Computed values

MnP-type tungsten monophosphide (space group Pnma), [010] axis strained uniaxially by +1.5%
functional: r²SCAN
average DOS within approximately ±0.2 eV of the Fermi level: 0.376 states/eV per atom
ΔE vs. the undeformed cell: 2.616 meV atom⁻¹
uniaxial stress (tension positive): 3.806 GPa

hexagonal Y₆PdIn₂ intermetallic (space group P-62m)
functional: GGA-PBEsol
average DOS within approximately ±0.2 eV of the Fermi level: 1.475 states/eV per atom

cubic DyPtPb intermetallic (space group F-43m)
functional: DFT-LDA
remark: not the ground state
average DOS within approximately ±0.2 eV of the Fermi level: 5.626 states/eV per atom
average Fermi velocity: 0.548 10⁵ m/s
spin polarization near E_F: -82.59 %
maximum atom-resolved spin moment: 4.781 μB

cubic IrCo intermetallic (space group Pm-3m), in the unit cell of IrAl
functional: revTPSS
average DOS within approximately ±0.2 eV of the Fermi level: 1.346 states/eV per atom
average Fermi velocity: 3.498 10⁵ m/s
spin polarization near E_F: -27.08 %
maximum atom-resolved spin moment: 2.117 μB

Ti2MoCu (space group P4/mmm), on the lattice of Ti2MoAl
functional: r2SCAN+SOC
average DOS within approximately ±0.2 eV of the Fermi level: 0.949 states/eV per atom
average Fermi velocity: 3.272 10⁵ m/s

tetragonal cobalt gallium germanide CoGaGe(001) surface (space group P4/nmm), 10.9 Å thin film
functional: HSE
average DOS within approximately ±0.2 eV of the Fermi level: 0.171 states/eV per atom
maximum atom-resolved spin moment: 1.331 μB

cubic Ta₃Ru intermetallic (space group Pm-3n)
functional: r²SCAN
average DOS within approximately ±0.2 eV of the Fermi level: 0.572 states/eV per atom
relative total energy (P4/mmm phase taken as zero): 12.75 meV atom⁻¹

D022-Mn₃Ga (space group I4/mmm), [001] axis strained by +2%, remaining dimensions unchanged
functional: DFT-LDA
average DOS within approximately ±0.2 eV of the Fermi level: 0.743 states/eV per atom
average Fermi velocity: 2.874 10⁵ m/s
spin polarization near E_F: -64.51 %
maximum atom-resolved spin moment: 3.533 μB
measured: unstrained Mn3Ga (I4/mmm): ordered moment 2 μB (powder, for Mn, neutron diffraction)

rock-salt GaP (space group Fm-3m)
functional: AM05
average DOS within approximately ±0.2 eV of the Fermi level: 0.527 states/eV per atom
average Fermi velocity: 8.344 10⁵ m/s

Ruddlesden-Popper Sr₂MoO₄, shear strain of +2.4% between the [110] and [001] directions
functional: r²SCAN
average DOS within approximately ±0.2 eV of the Fermi level: 0.336 states/eV per atom
ΔE vs. the undeformed cell: 1.616 meV atom⁻¹
τ_shear: 1.529 GPa

La2ScCu (space group P4mm), on the lattice of La2ScAg
functional: vdW-DF
average DOS within approximately ±0.2 eV of the Fermi level: 1.548 states/eV per atom
average Fermi velocity: 2.412 10⁵ m/s

perovskite-type ScRh₃B
functional: r²SCAN
average DOS within approximately ±0.2 eV of the Fermi level: 0.619 states/eV per atom

Nb2Mo3 (space group C2/m)
functional: rev-vdW-DF2
average DOS within approximately ±0.2 eV of the Fermi level: 0.585 states/eV per atom

CeCuOTe (space group P4/nmm)
functional: TASK
average DOS within approximately ±0.2 eV of the Fermi level: 1.157 states/eV per atom
spin polarization near E_F: 100 %
maximum atom-resolved spin moment: 0.961 μB

rhombohedral PtCu₆ intermetallic (space group R-3)
functional: HSE
average DOS within approximately ±0.2 eV of the Fermi level: 0.241 states/eV per atom
G_VRH: 48.80 GPa
Young's modulus (Voigt–Reuss–Hill average): 131.6 GPa
elastic stiffness constant C11: 232.5 GPa
elastic stiffness constant C12: 115.7 GPa
elastic stiffness constant C13: 90.40 GPa

rhombohedral Fe₄CoSn₂ intermetallic (space group R-3m), P = 12 GPa
functional: LAK
average DOS within approximately ±0.2 eV of the Fermi level: 0.402 states/eV per atom
spin polarization near E_F: -34.77 %
maximum atom-resolved spin moment: 2.846 μB